Simulation summary

| Crystal | Symmetry | Case | Theory | Remark | Volume [Å³ per atom] | experiment |
|---|---|---|---|---|---|---|
| Sr4RuN4 | C2/c | - | DFT-r2SCAN | - | 19 | - |
| Nb7Au | P4/mmm | - | PET-OMAD-S (machine-learned potential) | - | 17 | - |
| Sc0.5Hf0.5Al3 | Pm-3m | random alloy | DFT-r2SCAN | - | 17 | - |
| HfIn | C2/m | - | DFT-r2SCAN | - | 22 | - |
| Al4SiC4 | P63mc | +1% uniaxial strain parallel to [0001] | DFT-PBEsol | - | 11 | unstrained Al4SiC4 (P63mc): volume = 11.20 Å³/atom (298 K, diffraction) |
| Mn2CuK2HS4 | C2/m | - | DFT-r2SCAN | - | 21 | - |
| VPtAl | P63/mmc | spins ferromagnetic | optPBE-vdW | - | 15 | - |
| Mn12Y2As7 | P-6 | - | DFT-r2SCAN | - | 16 | - |
| TiHf3O8 | P-4m2 | - | DFT-PBEsol | - | 11 | - |
| black orthorhombic PbCsI3 | - | - | r2SCAN+D4 | - | 48 | volume = 47.46 Å³/atom (295 K, diffraction) |
| ZnSrO2 | R-3m | - | vdW-DF3-opt1 | - | 18 | ZnSrO2 (Pnma): volume = 13.90 Å³/atom (diffraction) |
| Na4SbO5 | I4 | - | DFT-r2SCAN | - | 13 | - |
| Rb2SeCl6 | Fm-3m | - | SCAN | - | 27 | volume = 27.59 Å³/atom (diffraction) |
| Cs4NaLiB2P4 | Cm | - | SevenNet-l3i5 (machine-learned potential) | - | 32 | - |
| C12H12CuN8 | P-1 | - | r2SCAN+rVV10 | - | 10 | - |
| TiTaSi | I4/mmm | - | DFT-HSE06 | - | 15 | - |
| Au3Pd4V | Fmmm | - | PET-OMat-S (machine-learned potential) | - | 16 | - |
| V4CAs3 | P63/mmc | - | DFT-PBEsol | - | 13 | - |
| Rh2FeSe4 | C2/m | - | DFT-r2SCAN | - | 19 | - |
| SnTe3 | P4/mmm | - | r2SCAN+rVV10 | - | 32 | - |
| Mg3AgSb3 | P4/nmm | - | r2SCAN+rVV10 | - | 25 | - |
| C7H6CuN4 | Cmcm | - | r2SCAN+rVV10 | - | 11 | volume = 10.96 Å³/atom (298 K, diffraction) |
| Bi3GaMg6 | Pbam | - | r2SCAN+rVV10 | - | 26 | - |
| BaS2 | Immm | - | DFT-r2SCAN | - | 31 | BaS2 (C2/c): volume = 29.04 Å³/atom (diffraction) |
| Bi2Na2O2SSe | P4mm | +0.75% uniaxial strain parallel to [001] | OFR2 | - | 19 | - |
| NpK2CsO4 | C2/m | - | r2SCAN+U | - | 20 | - |
| HfSe3 | P21/m | - | r2SCAN+D3(BJ) | - | 23 | - |
| Fe7ZrHf | Cm | 1/1 SL | DFT-PBEsol | - | 13 | - |
| MoW6V3 | P-1 | - | DFT-r2SCAN | - | 15 | - |
| PdPt2Fe | P4/mmm | - | r2SCAN-L | not the ground state | 15 | - |
| Pt2CsSe3 | R-3m | - | DFT-r2SCAN | - | 29 | - |
| Sn3Si | Imm2 | P = 1 GPa | DFT-PBEsol | - | 30 | - |